{"compound": "SnGeBi4Se8", "space_group": "Cm", "method": "r2SCAN+D3(BJ)", "lattice constant a [Å]": 26.99, "lattice constant b [Å]": 4.105, "lattice constant c [Å]": 7.113, "density [g/cm³]": 7.018, "mean distance to the nearest neighbour [Å]": 2.819, "β of the conventional cell [°]": 95.03}
{"compound": "Ge6Ni7Ti4", "space_group": "Im-3m", "method": "DFT-r2SCAN", "lattice constant a [Å]": 7.663}
{"compound": "phenanthrene (C14H10)", "system": "at 4 GPa", "experiment": "C14H10 (P21): a = 8.458, b = 6.164, c = 9.482 Å (synchrotron powder X-ray diffraction, on the paper's own axes)", "method": "r2SCAN+D3(BJ)", "lattice constant a [Å]": 7.708, "lattice constant b [Å]": 5.554, "lattice constant c [Å]": 8.848, "density [g/cm³]": 1.569, "mean distance to the nearest neighbour [Å]": 1.133, "shortest distance from H to its first shell of neighbours [Å]": 1.075}
{"compound": "ordered Sn0.125Si0.875", "space_group": "Amm2", "system": "+2.25% uniaxial strain along [001]", "method": "DFT-r2SCAN", "lattice constant a [Å]": 3.920, "lattice constant b [Å]": 7.849, "lattice constant c [Å]": 11.42, "density [g/cm³]": 2.979, "mean distance to the nearest neighbour [Å]": 2.389, "shortest distance from Si to its first shell of neighbours [Å]": 2.340}
{"compound": "3R-MoS2", "space_group": "R3m", "system": "-1.6% biaxial strain in the (0001) plane", "experiment": "unstrained MoS2 (3R, R3m): density = 5.0098 g/cm³ (single crystal); unstrained MoS2 (molybdenite-3R, R3m): a = 3.16, c = 18.45 Å", "method": "rev-vdW-DF2", "lattice constant a [Å]": 3.123, "lattice constant c [Å]": 18.63, "density [g/cm³]": 5.067, "mean distance to the nearest neighbour [Å]": 2.401, "shortest distance from S to its first shell of neighbours [Å]": 2.401, "longest distance from S to its first shell of neighbours [Å]": 2.402}
{"compound": "rutile magnesium difluoride", "experiment": "a = 4.621, c = 3.052 Å (rutile)", "method": "PBE0", "lattice constant a [Å]": 4.639, "lattice constant c [Å]": 3.056}
{"compound": "Be2C", "space_group": "Fm-3m", "experiment": "a = 4.34 Å (CaF2 type)", "method": "SCAN", "lattice constant a [Å]": 4.315}
{"compound": "HgCl", "space_group": "I4/mmm", "experiment": "a = 4.46, c = 10.91 Å (HgCl type)", "method": "DFT-r2SCAN", "lattice constant a [Å]": 4.533, "lattice constant c [Å]": 11.009}
{"compound": "CaH6LuNa", "space_group": "P-6", "system": "at 2.5 GPa", "method": "DFT-HSE06", "lattice constant a [Å]": 5.671, "lattice constant c [Å]": 3.362, "density [g/cm³]": 4.328, "mean distance to the nearest neighbour [Å]": 2.167, "shortest distance from Na to its first shell of neighbours [Å]": 2.186, "longest distance from Na to its first shell of neighbours [Å]": 2.186}
{"compound": "SCOC", "space_group": "I4/mmm", "experiment": "a = 3.97 Å", "method": "DFT-r2SCAN", "lattice constant a [Å]": 3.962, "lattice constant c [Å]": 15.79, "density [g/cm³]": 4.578, "mean distance to the nearest neighbour [Å]": 2.418, "shortest distance from Cu to its first shell of neighbours [Å]": 1.981, "longest distance from Cu to its first shell of neighbours [Å]": 1.981}
{"compound": "Ta3NbV2C6", "space_group": "P4mm", "system": "Hf substituting for V (site 1 of 2), 1 in 8", "method": "DFT-r2SCAN", "lattice constant a [Å]": 3.118, "lattice constant c [Å]": 13.16, "mean distance from the doped site to its 6 nearest neighbours [Å]": 2.241, "change in volume per atom [%]": 1.259}
{"compound": "IrSiTa", "space_group": "Pnma", "experiment": "a = 6.381, b = 3.787, c = 7.268 Å (diffraction, on the paper's own axes)", "method": "DFT-r2SCAN", "lattice constant a [Å]": 6.399, "lattice constant b [Å]": 3.781, "lattice constant c [Å]": 7.276}
{"compound": "La2Pd4Pt2Al", "space_group": "C2/m", "method": "DFT-r2SCAN", "lattice constant a [Å]": 9.877, "lattice constant b [Å]": 5.757, "lattice constant c [Å]": 6.222, "density [g/cm³]": 10.86, "mean distance to the nearest neighbour [Å]": 2.620, "β of the conventional cell [°]": 104.3}
{"compound": "Nb2Co3Al3", "space_group": "P4mm", "method": "DFT-r2SCAN", "lattice constant a [Å]": 3.814, "lattice constant c [Å]": 7.494, "density [g/cm³]": 6.756, "mean distance to the nearest neighbour [Å]": 2.557, "shortest distance from Co to its first shell of neighbours [Å]": 2.460, "longest distance from Co to its first shell of neighbours [Å]": 2.749}
{"compound": "calcium wolframate", "space_group": "I4_1/a", "system": "Ca-site Sn (SnCa), 1 in 8", "method": "DFT-HSE06", "lattice constant a [Å]": 5.285, "lattice constant c [Å]": 11.47, "mean distance from the doped site to its 8 nearest neighbours [Å]": 2.543, "change in volume per atom [%]": 1.402}
{"compound": "CH4", "space_group": "C2/c", "system": "at 2 GPa", "method": "HSE06+D3", "lattice constant a [Å]": 6.755, "lattice constant b [Å]": 3.598, "lattice constant c [Å]": 6.792, "density [g/cm³]": 0.749, "mean distance to the nearest neighbour [Å]": 1.086, "shortest distance from H to its first shell of neighbours [Å]": 1.085}